{"formula": "Sc5Ge3 (hexagonal, P63/mcm, 16 atoms per cell)", "source": "measured", "cell volume [Å³]": 321}
{"formula": "MgGd (CsCl type, Pm-3m, 2 atoms per cell)", "source": "measured", "cell volume [Å³]": 55.74}
{"formula": "Cu2ZnSnS4 (kesterite, I-4, 16 atoms per cell)", "source": "measured", "cell volume [Å³]": 319.5}
{"formula": "AgSbO3 (pyrochlore type, Fd-3m, Z = 16, X-ray powder diffraction)", "source": "measured", "cell volume [Å³]": 1099}
{"formula": "TlBa2CaCu2O7 (Tl-1212, P4/mmm, 13 atoms per cell, single crystal)", "source": "measured", "cell volume [Å³]": 188.2}
{"formula": "Ba3SiS5 (Pnma, 36 atoms per cell, diffraction)", "source": "measured", "cell volume [Å³]": 987.7}
{"formula": "GaAgP2Se6 (Pbca, 80 atoms per cell, diffraction)", "source": "measured", "cell volume [Å³]": 2045}
{"formula": "Cr2GaN (211 MAX phase, P63/mmc, Z = 2)", "source": "measured", "cell volume [Å³]": 91.41}